Calculated properties

crystal & symmetry & case & theory & remark & result & experimental value \\
\hline
trigonal TaLu$_{2}$C$_{2}$ & P$\bar{3}$m1 & - & r2SCAN+rVV10 & - & volume per atom 15.6 Å^3/atom & - \\
trigonal Zn$_{2}$SSe & P3m1 & - & DFT-PBE & - & lowest q = 0 optical phonon frequency ν$_{opt}$ (minus sign if imaginary) 59.34 cm⁻¹; one-third of the trace of the high-frequency dielectric tensor 6.495; long-wavelength refractive index n$_{∞}$ averaged over polarisation directions 2.549 & - \\
C-doped Al$_{14}$Ga$_{18}$In$_{4}$N$_{36}$ & - & - & VASP (PBE) & - & defect level above the VBM 0.5481 eV; E$_{b}$ (hole capture) 0.0372 eV; DLTS peak position 233 K; PL emission energy 2.55 eV & - \\
hcp Ti & - & biaxially strained by +1.6% in the (0001) plane, cell otherwise fixed & DFT-PBEsol & - & calculated E$_{gap}$ 0.00 eV & unstrained Ti (P63/mmc): band gap 0 eV (a metal, no gap) \\
orthorhombic LiF & Cmc2$_{1}$ & - & DFT-r2SCAN & without LO-TO splitting & highest optical phonon frequency at Γ 632 cm⁻¹ & LiF (Fm-3m): highest zone-centre phonon 305.2 cm⁻¹ \\
RbKH2 & P4/mmm & - & DFT-PBEsol & - & Hill shear modulus 9.98 GPa; modulus of elasticity (Hill average) 24.03 GPa; maximum phonon frequency at Γ (simulation cell) 636.1 cm⁻¹; ΔH$_{mix}$ relative to KH (Fm$\bar{3}$m) and RbH (Fm$\bar{3}$m) 8.123 meV atom⁻¹; Poisson's ratio (Hill) 0.205; polycrystalline longitudinal sound velocity 3.513 km/s & - \\
gray antimony (Sb) & - & (10$\bar{1}$1)-oriented surface, film 18.0 angstroms in thickness & DFT-PBEsol & doubtful: it includes the strain energy of another functional's geometry & surface formation energy 0.52 J/m² & - \\
cubic PdIrEu$_{2}$ & Fm$\bar{3}$m & - & DFT-r2SCAN & - & density 11.38 g cm⁻³; E$_{hull}$ (compound itself excluded from the hull) 128 meV atom⁻¹; cohesive energy of the solid 4.38 eV/atom; electronic density of states at the Fermi level N(E$_{F}$) 1.87 per eV per atom & - \\
tetragonal InRa$_{2}$O$_{3}$Cl & P4/nmm & - & DFT-r2SCAN & - & density 7.52 g cm⁻³; E$_{hull}$ (compound itself excluded from the hull) -31 meV atom⁻¹; cohesive energy of the solid 4.65 eV/atom & - \\
monoclinic In$_{9}$Ni$_{13}$ & C2/m & - & DFT-r2SCAN & - & ΔE$_{f}$ -0.13 eV/atom & - \\
orthorhombic NaAs & P2$_{1}$2$_{1}$2$_{1}$ & - & HSEsol & - & calculated E$_{gap}$ 1.14 eV & - \\
orthorhombic EuH$_{2}$ & Pnma & - & DFT-r2SCAN & - & maximum on-site magnetic moment 6.60 μ_B; J$_{s}$ 2.04 T; energy gain of the FM state over the most stable alternative spin configuration 14 meV per magnetic atom & - \\
L21 AlNbRu$_{2}$ & - & - & DFT-PBE & - & ΔE$_{f}$ -0.65 eV/atom & - \\
orthorhombic Be$_{4}$SiN$_{4}$ & Pmm2 & - & a learned potential, harmonic, on a structure that the potential relaxed and DFT didn't & - & lowest zone-center optical phonon frequency (MLIP, imaginary shown as negative) 315 cm⁻¹; ML-potential frequency of the top Gamma-point phonon excluding the LO shift 1081 cm⁻¹; phonon ω$_{min}$ over cell-doubling q (ML potential, < 0 if imaginary) 191 cm⁻¹; imaginary soft-mode frequency from an ML potential (most negative value, 0 if none) 0 cm⁻¹; upper limit of the phonon spectrum predicted by an ML potential 1176 cm⁻¹; MLIP-predicted mean phonon wavenumber 650 cm⁻¹ & - \\
CdPbSe2 & P-4m2 & - & DFT (LDA) & - & orientationally averaged effective hole mass (harmonic average) 0.617 m_0 & - \\
La4Pd12Sb & Im-3m & - & DFT-r2SCAN & - & volume per atom 19.4 Å^3/atom & - \\
cubic Tc$_{2}$NbSi & Fm$\bar{3}$m & - & time-dependent LDA & - & energy loss at the strongest EEL peak by time-dependent density functional theory 24.0 eV & - \\
rhombohedral ZnMgO$_{2}$ & R3m & (0001) biaxial strain, ε = -0.75% & rigid-ion Morse (force field) & - & lowest q = 0 optical phonon frequency ν$_{opt}$ (minus sign if imaginary) 107.7 cm⁻¹ & - \\
tetragonal CuMo & P4/mmm & - & MACE-MPA-0 (machine-learned potential) & without LO-TO splitting & highest optical phonon frequency at Γ 225 cm⁻¹ & - \\
monoclinic Cr$_{2}$F$_{5}$ & C2/c & - & r2SCAN+U & - & calculated minimum direct band gap 1.22 eV & - \\
trigonal TiGeBr$_{6}$ & P31m & - & HSE06+D3 & - & calculated E$_{gap}$ 1.91 eV & - \\
BaGaSi & P-6m2 & - & r2SCAN+rVV10 & - & volume per atom 26.4 Å^3/atom & - \\
hexagonal Tl$_{3}$OBr (10$\bar{1}$0) surface & P6$_{3}$/mmc & - & HSE06, with the vacuum from r2SCAN+rVV10 & - & surface ionization energy I from DFT-HSE06 5.07 eV; HSE06 electron affinity of the most stable surface 3.22 eV & - \\
CrO(AsO4) & Cc & - & DFT-r2SCAN & - & calculated minimum direct band gap 1.75 eV & - \\